We ran PBEsol+DMFT on RhPdAg₄ (Pmmm, orthorhombic) and found that its electronic heat capacity coefficient γ is 14.130 mJ/(mol K²). When MoV₄ (I4/m, tetragonal) is calculated with PBEsol+DMFT, the electronic heat capacity coefficient γ is 20.730 mJ/(mol K²). When Nb₂CdC (P6₃/mmc, hexagonal) is calculated with PBEsol+DMFT, the electronic heat capacity coefficient γ is 4.368 mJ/(mol K²). When B19 TiAu (at 10 GPa) is calculated with PBEsol+DMFT, the electronic heat capacity coefficient γ is 11.770 mJ/(mol K²). We ran PBEsol+DMFT on Ta₁₀VMo (I4/mmm, tetragonal) and found that its electronic heat capacity coefficient γ is 40.51 mJ/(mol K²). We ran PBEsol+DMFT on La₂VWN₄ (Pmmm, orthorhombic) (3 + 3 superlattice) and found that its electronic heat capacity coefficient γ is 7.584 mJ/(mol K²). When NbMo₄Co (F4̄3m, cubic) is calculated with PBEsol+DMFT (remark: not the ground state), the electronic heat capacity coefficient γ is 23.826 mJ/(mol K²). When Zr2NbSi2 (P4/mbm) (-3.6% uniaxial strain along [110]) is calculated with PBEsol+DMFT, the electronic heat capacity coefficient γ is 4.950 mJ/(mol K²). We ran PBEsol+DMFT on Fe₃CoAl₄ (P4/mmm, tetragonal) and found that its electronic heat capacity coefficient γ is 35.928 mJ/(mol K²). When A15 Mo₃Pt (Pm3̄n, cubic) is calculated with PBEsol+DMFT, the electronic heat capacity coefficient γ is 11.468 mJ/(mol K²). When ordered Hf₂Mo₀.₅W₀.₅Pb (P4/mmm, tetragonal) is calculated with PBEsol+DMFT, the electronic heat capacity coefficient γ is 5.048 mJ/(mol K²). We ran PBEsol+DMFT on Y₂Pd₂PBiO₂ (P4mm, tetragonal) and found that its electronic heat capacity coefficient γ is 16.472 mJ/(mol K²). When the (100) surface plane of NbW₂Mo₄ (Fmmm, orthorhombic) (4.7 Å film) is calculated with PBEsol+DMFT, the electronic heat capacity coefficient γ is 22.393 mJ/(mol K²). When LaTiC (Pmmn, orthorhombic) (on the lattice of LaScC) is calculated with PBEsol+DMFT, the electronic heat capacity coefficient γ is 10.227 mJ/(mol K²). We ran PBEsol+DMFT on the (110) surface plane of NbW₄ (C2/m, monoclinic) (4.2 Å film) and found that its electronic heat capacity coefficient γ is 13.335 mJ/(mol K²). When rhombohedral MoB₂ is calculated with PBEsol+DMFT, the electronic heat capacity coefficient γ is 2.388 mJ/(mol K²). In experiments on MoB2 (phase not stated), the Sommerfeld coefficient is 3.39 mJ/(mol K²). We ran PBEsol+DMFT on NbBSe (R3̄m, rhombohedral) (+1.5% uniaxial strain along [1-100]) and found that its electronic heat capacity coefficient γ is 1.866 mJ/(mol K²). We ran PBEsol+DMFT on ReB2-type RuB2 (P63/mmc) and found that its electronic heat capacity coefficient γ is 2.457 mJ/(mol K²). As measured, RuB2 (Pmmn) has a Sommerfeld coefficient of 1.65 mJ/(mol K²) (from 0.085 to 3 K, from the heat capacity, on a polycrystal). We ran PBEsol+DMFT on Y₂VIr₃ (R3̄m, rhombohedral) and found that its electronic heat capacity coefficient γ is 10.128 mJ/(mol K²). When VCrMnGe (F4̄3m, cubic) (-1.2% uniaxial strain along [110]) is calculated with PBEsol+DMFT, the electronic heat capacity coefficient γ is 17.324 mJ/(mol K²). When MnFe (R-3m) is calculated with PBEsol+DMFT, the electronic heat capacity coefficient γ is 15.424 mJ/(mol K²). We ran PBEsol+DMFT on Ru₅Co₂Ni (R3̄m, rhombohedral) and found that its electronic heat capacity coefficient γ is 163.44 mJ/(mol K²). When NiPd₃Au₂Zn₂ (Fmmm, orthorhombic) is calculated with PBEsol+DMFT, the electronic heat capacity coefficient γ is 25.936 mJ/(mol K²). We ran PBEsol+DMFT on Ni₃As₂Te₂ (C2/m, monoclinic) and found that its electronic heat capacity coefficient γ is 9.856 mJ/(mol K²).